Simulation summary

r2SCAN gives Sr6CaH12 (space group R-3, rhombohedral) a volume of 18.0 Å^3/atom.

r2SCAN gives YbNi2Si2 (space group I4/mmm, tetragonal) (biaxially strained by +1.5% in the (100) plane) a volume of 14.9 Å^3/atom.

PBEsol predicts that CsLiMnTe2 (space group I-4m2, tetragonal) (biaxially strained by -0.8% in the (001) plane) (remark: not the ground state) has a volume of 30.7 Å^3/atom.

r2SCAN gives PbCdUO6 (space group P312, trigonal) a volume of 13.8 Å^3/atom.

HSE06 predicts that Al2GeSe (space group I-42d, tetragonal) has a volume of 23.8 Å^3/atom.

r2SCAN gives RbEr(SO4)2 (space group P-3, trigonal) a volume of 16.3 Å^3/atom.

Experiment gives ZrCo2 (Fd-3m) a volume of 13.89 Å³/atom (diffraction). r2SCAN+rVV10 predicts that C15 ZrCo2 (space group Fd-3m) has a volume of 13.2 Å^3/atom.

r2SCAN gives Ni6ZnAl (space group P-6m2, hexagonal) a volume of 11.0 Å^3/atom.

r2SCAN predicts that Au2ScO4 (space group C2/c, monoclinic) has a volume of 11.9 Å^3/atom.

HSE06 gives Ta3MnRh4 (space group I4/mmm, tetragonal) a volume of 15.3 Å^3/atom.

r2SCAN gives NaCuScCl5 (space group C2/c) a volume of 24.1 Å^3/atom.

PET-OMat-S (machine-learned potential) gives RbKCl2F12 (space group R-3, rhombohedral) (biaxially strained by +1% in the (11-20) plane) a volume of 16.2 Å^3/atom.

In experiments on Ba2ZnWO6 (Fm-3m), the volume is 13.37 Å³/atom (diffraction). r2SCAN gives Ba2ZnWO6 (space group Fm-3m) a volume of 13.4 Å^3/atom.

r2SCAN+rVV10 gives Cs3KBi2O5 (space group Cm, monoclinic) a volume of 26.1 Å^3/atom.

r2SCAN gives La2Ag4InGa3 (space group P-4m2) a volume of 21.9 Å^3/atom.

When BaMo2(P2O7)2 (C2/c) is measured, the volume is 13.07 Å³/atom (diffraction). r2SCAN+U predicts that BaMo2(P2O7)2 (space group C2/c, monoclinic) has a volume of 13.3 Å^3/atom.

r2SCAN gives Fe3Sn2S2 (space group R-3m, rhombohedral) a volume of 17.0 Å^3/atom.

As measured, unstrained InP (F-43m) has a volume of 25.41 Å³/atom (diffraction). TM gives cubic indium(III) phosphide (space group F-43m, cubic) (biaxially strained by -0.75% in the (110) plane) a volume of 25.2 Å^3/atom.

When MoO3 (Pnma) is measured, the volume is 12.69 Å³/atom (diffraction). PET-OMAD-S (machine-learned potential) predicts that MoO3 (molybdic oxide) (space group P-421m, tetragonal) has a volume of 14.0 Å^3/atom.

r2SCAN gives BeHgZn3S5 (space group R3m, rhombohedral) a volume of 19.7 Å^3/atom.

r2SCAN+U gives CuMg2O3 (space group Immm, orthorhombic) a volume of 9.3 Å^3/atom.

r2SCAN predicts that Hf3TiCu2 (space group P4mm, tetragonal) has a volume of 17.7 Å^3/atom.

HISS gives TaCoGe (space group P4/nmm, tetragonal) (-0.75% strain applied along the [001] axis) a volume of 13.6 Å^3/atom.

r2SCAN gives Li3BO (space group Immm) a volume of 10.2 Å^3/atom.

PET-MAD-S 1.6 (machine-learned potential) gives Ge2Si (space group I4/mmm, tetragonal) (initial space group I4/mmm) (remark: doubtful: it relaxed to a cell whose proportions differ from the given one's by over 8%) a volume of 19.2 Å^3/atom.

Experiment gives MgMoN2 (P63/mmc) a volume of 9.68 Å³/atom (298 K, diffraction). r2SCAN gives MgMoN2 (space group P63/mmc) a volume of 9.6 Å^3/atom.

PET-MAD-S 1.6 (machine-learned potential) gives Heusler Fe2GaV (biaxially strained by -0.75% in the (001) plane) a volume of 11.3 Å^3/atom.

r2SCAN+U predicts that Cu7Cr8VO32 (space group P-1, triclinic) has a volume of 11.7 Å^3/atom.

r2SCAN predicts that Ti3Ga2N (space group P4132, cubic) has a volume of 13.3 Å^3/atom.

BEEF-vdW predicts that In2Si2Te3S3 (space group Cm) has a volume of 29.1 Å^3/atom.

rev-vdW-DF2 gives Pd8TeS (space group P-4, tetragonal) a volume of 16.0 Å^3/atom.

r2SCAN gives YGeSi (space group Cmcm, orthorhombic) a volume of 20.9 Å^3/atom.